Simulation summary

* tin sesquiselenide (R-3m, #166), at the lattice parameters of Sn2Te3: rVV10 minimum optical phonon frequency ω_min at the Γ point (imaginary modes negative) 31.72 cm^-1
* CuZrSnS4 (Imma, #74): r2SCAN ratio of absorption cross-section to particle volume for a small sphere suspended in water at wavelengths of 400 to 700 nm 14 μm²/μm³, ratio of absorption cross-section to particle volume for a small sphere suspended in water at wavelengths of 700 to 1350 nm 4.5 μm²/μm³
* CsBaTiF6 (Imma, #74): r²SCAN+U 2p orbital population per F atom (occupied states) 5.7, mean energy of the filled fluorine 2p states measured from the valence band edge -5.23 eV
* RuIrO4(100) surface (Cmmm, #65), outermost layer O, subsurface RuIrO2: r2SCAN magnetization integrated within the sphere around each topmost Ru atom 0.46 Bohr magnetons
* zincblende boron nitride, Cr_i migration, neutral: RPA+ on r²SCAN's orbitals (remark: At the highest saddle the closed shell isn't the lowest electronic state; this method missed its lab check) activation energy for 3D migration 4.19 eV
* Zr2AgIn5 (Pbam, #55): r2SCAN free-carrier plasma frequency 4.47 eV, square root of the mean-square Fermi velocity 7.62 ×10⁵ m/s, resistivity–mean free path product (ρλ) 19.7 ×10⁻¹⁶ Ω m², minimum unscreened plasma frequency 4.34 eV, maximum Drude plasma frequency 4.58 eV, electrical resistivity times electron mean free path (ρ·λ) for transport along the best axis 17.9 ×10⁻¹⁶ Ω m²
* MoGaGe (P3212): r2SCAN ⟨ε_2^inter⟩ (800–2500 nm) 17
* YBaCuFeO5 (P4mm, #99), +2% [001] uniaxial strain, lateral dimensions fixed: PBEsol (remark: not the ground state) minimum optical phonon frequency ω_min at the Γ point (imaginary modes negative) 83.71 cm^-1
* antiperovskite La3PbC: the Boltzmann equation for a metal (on r²SCAN's electron-phonon coupling, with PBEsol's spin-orbit correction) electron mean free path λ (300 K) 2.8 nm, intrinsic (phonon-limited) resistivity ρ at 300 K 99.81 micro-ohm cm, r2SCAN square-wire resistivity ρ (w = 8 nm, T = 300 K, any SOC correction included) 123.4 micro-ohm cm, Drude relaxation time at 300 K (r2SCAN, with any spin-orbit correction) 5.8 fs, maximum-to-minimum directional resistivity ratio from r2SCAN with any spin-orbit coupling correction 1.00, r2SCAN electron-phonon resistivity at 300 K in the lowest-resistivity direction, including any SOC correction 99.81 micro-ohm cm
* PrZn2Al2 (I4/mmm, #139): r2SCAN volume per atom 19.2 Å^3/atom; vs measured: volume = 19.64 Å³/atom (diffraction)
* Ca2AgSi (Fm-3m, #225): PBEsol near-Fermi-level density of states (DOS, window half-width ≈ 0.2 eV) 0.430 states/eV per atom, ⟨v_F⟩ 5.315 10⁵ m/s, isotropic shear modulus μ (Hill approximation) 22.03 GPa, Hill-averaged Young's modulus 57.66 GPa, C11 61.62 GPa, C12 44.54 GPa
* Y2CuInSe4 (Cmcm, #63): r²SCAN+rVV10 m_h* along b 0.38 mₑ, hole eff. mass (a direction) 0.53 mₑ, hole mass parallel to the c-axis 1.4 mₑ
* MoMn4C2(20-1) surface (C2/c, #15): r2SCAN E_surf 2.05 J/m²
* CdZn4S5 (P3m1, #156): r2SCAN mean on-site force constant Φ_ii of Cd 119 N/m, mean on-site force constant Φ_ii of Zn 105 N/m, mean on-site force constant Φ_ii of S 145 N/m
* P4/nmm LaOBr(001) on F-43m GaAs(100), fit 2: r²SCAN+rVV10 work of separation per unit area 0.373 J/m², d_min (film–substrate) 3.07 Å, dipole-induced potential shift at the interface -0.209 eV
* amorphous Si68Sr27Al5 oxynitride with 61% N: r²SCAN+rVV10 (remark: a learned potential made the glass) dens. 3.404 g/cc, modulus of elasticity in tension 121.774 GPa, mean number of nearest neighbours around a cation 4.747, average bond length 2.087 Å, formation energy E_f -1.923 eV/atom
* VWBC (Pmn21, #31), superlattice with 1/1 periodicity: rev-vdW-DF2 near-Fermi-level density of states (DOS, window half-width ≈ 0.4 eV) 0.347 states/eV per atom
* RbCrP2Se7 (C2, #5): r²SCAN+rVV10 4p orbital population per Rb atom (occupied states) 6.0, mean energy of the filled rubidium 4p states measured from the valence band edge -10.65 eV, 3d orbital population per Cr atom (occupied states) 4.7, mean energy of the filled chromium 3d states measured from the valence band edge -1.78 eV, 3p orbital population per P atom (occupied states) 3.0, 4p orbital population per Se atom (occupied states) 4.5
* LaYZnAl (F-43m): r2SCAN ratio of absorption cross-section to particle volume for a small sphere suspended in water at wavelengths of 400 to 700 nm 14 μm²/μm³, ratio of absorption cross-section to particle volume for a small sphere suspended in water at wavelengths of 700 to 1350 nm 4.0 μm²/μm³
* NbRuPdPt (Pmmm, #47): r2SCAN modulus of rigidity (G) 132 GPa, modulus of elasticity in tension 338 GPa, Poisson's ratio (μ) 0.29, crystallographic density D_x 13.7 g/cc, incompressibility K 263 GPa, universal anisotropy 0.33
* β-germanium(IV) nitride (P63/m, #176): r²SCAN shifted to the HSE06 gap ordinary index n_o at 589 nm (E ⊥ c) 2.12, c-axis refractive index at 589 nm 2.15; vs measured: Ge3N4 (Fd-3m): refractive index = 2.4 (Brillouin scattering combined with laser ultrasonics)
* YNbON2 (P1): r2SCAN ΔE_f -2.12 eV/atom
* A15 Cr3Ge: SevenNet-l3i5 (machine-learned potential) ΔE_f -0.20 eV/atom
* Ba4BiPBr2 (P2/m, #10): r²SCAN shifted to the HSE06 gap + spin-orbit coupling n_b(589 nm) 2.58, principal refractive index at 589 nm (axis inclined 9° to c) 2.77, 589 nm index of refraction with vibration direction approximately normal to (100) 2.78
* Sc4Rh2CuGa (R-3m): r2SCAN real part of the dielectric function at 633 nm -1.2, ε_2 at 633 nm 6.8
* K7CN2 (P-3m1, #164): r2SCAN crystallographic density D_x 1.07 g/cc, signed distance to the hull of all other phases (positive above) 41 meV/atom, cohesive energy of the solid 2.57 eV/atom
* Tl2CeGeS4 (P2/m, #10): r²SCAN+rVV10 mean Tl Bader volume 29.4 Å3, mean Ce Bader volume 18.6 Å3, mean Ge Bader volume 17.0 Å3, mean S Bader volume 27.1 Å3
* La4Rh3Si (Pmm2, #25): r2SCAN ΔE_f -0.78 eV/atom
* Ca2GaBiP (P21/m, #11): r²SCAN+rVV10 mean Ca Bader volume 15.4 Å3, mean Ga Bader volume 24.4 Å3, mean Bi Bader volume 47.5 Å3, mean P Bader volume 34.5 Å3
* Sr2Cu2O5 (Pbam, #55), -3% [001] uniaxial strain, lateral dimensions fixed: PBEsol+DMFT largest persistent d-electron local moment in the paramagnet 0.010 Bohr magnetons, maximum short-time (τ = 0) d-shell moment 0.864 Bohr magnetons, effective mass enhancement 1.151
* CaLaNi2Ga4 (Amm2, #38): r2SCAN 5d orbital population per La atom (occupied states) 2.3, normalized first moment of the occupied La 5d projected density of states about E_F -2.29 eV, 4f orbital population per La atom (occupied states) 0.2, normalized first moment of the occupied La 4f projected density of states about E_F -1.56 eV, 3d orbital population per Ni atom (occupied states) 8.9, normalized first moment of the occupied Ni 3d projected density of states about E_F -1.94 eV
* In3Ga2As4Sb (R3m, #160), -1% (0001) biaxial strain: PBEsol minimum optical phonon frequency ω_min at the Γ point (imaginary modes negative) 26.65 cm^-1